DFT results

crystal & space group & case & theory & remark & result & measured \\
\hline
BaRh2Si2 & I4/mmm & - & DFT-PBE & - & magnetic moment 0.00 Bohr magnetons per atom & - \\
B2 AuLu & - & - & DFT (r2SCAN) & - & volume per atom 21.5 Å^3/atom & volume 21.35 Å³/atom (diffraction) \\
TaWNb2 & F-43m & - & SevenNet-l3i5 (machine-learned potential) & without LO-TO splitting & highest-frequency Γ mode without LO–TO splitting 187 cm^-1 & - \\
CrUO6 & C2 & - & r²SCAN+U & - & formation energy from the elements -2.47 eV per atom & - \\
LaNiBi & P63/mmc & - & r²SCAN+rVV10 & - & crystallographic density D_x 9.14 g/cc; atomization energy per atom 4.60 eV per atom; electronic density of states at the Fermi level N(E_F) 0.288 per eV per atom & - \\
L10 FePd & P4/mmm & - & MEAM (force field) & - & volume per atom 13.6 Å^3/atom & - \\
rock-salt KCl & Fm-3m & at 4 GPa & DFT-PBEsol & doubtful & linear CTE α_avg (300 K) 17.40 ppm/°C; heat-capacity-weighted average of the mode Grüneisen parameters at 300 K 1.284 & KCl (Fm-3m) at ambient pressure: linear thermal expansion coefficient 36 10⁻⁶/K (293 to 333 K), Grüneisen parameter 1.6 (298.15 K, thermodynamic) \\
Rb2Fe3Si2O9 & P-3m1 & - & DFT (r2SCAN) & - & crystallographic density D_x 4.35 g/cc; atomization energy per atom 5.34 eV per atom; electronic density of states at the Fermi level N(E_F) 0.779 per eV per atom & - \\
Co8Ni3Cu3 & R-3m & - & DFT (r2SCAN) & the magnetic order is undecided & maximum atomic magnetic moment μ_max 1.97 μB; saturation magnetization 1.28 T; absolute spin polarisation at the Fermi level 66 %; energy of the lowest non-ferromagnetic order relative to the ferromagnetic state 0.0 meV per magnetic atom & - \\
AgBe3ScS5 & R3m & - & DFT (r2SCAN) & - & crystallographic density D_x 3.36 g/cc; formation energy ΔE_cp relative to the most competing phases 34 meV/atom; atomization energy per atom 4.58 eV per atom & - \\
B1 LaS & - & -1.6% biaxial strain in the (001) plane & DFT (r2SCAN) & - & resistivity ρ at 300 K 16.4 uOhm cm & unstrained LaS (Fm-3m): resistivity 25 μΩ cm (295 K) \\
Ca2SbO3(OH)3 & Cm & - & DFT (r2SCAN) & without LO-TO splitting & highest-frequency Γ mode without LO–TO splitting 2775 cm^-1 & - \\
CsCuMoO4 & F-43m & - & hybrid DFT (HSE06) & - & theoretical E_g (direct) 3.65 eV; crystallographic density D_x 3.63 g/cc; formation energy ΔE_cp relative to the most competing phases 25 meV/atom & - \\
CaMo6S8 & R-3 & (01-12) surface & DFT (r2SCAN) & - & specific surface energy 0.62 J m-2 & - \\
ordered Ge0.375Si0.625 & Amm2 & neutral missing silicon atom (next to 4 Ge), 32-atom cell, Ge-rich & DFT (r2SCAN) & doubtful & defect formation energy 2.93 eV & - \\
RbAuH2 & R-3m & - & DFT (r2SCAN) & - & crystallographic density D_x 4.75 g/cc; atomization energy per atom 2.48 eV per atom & - \\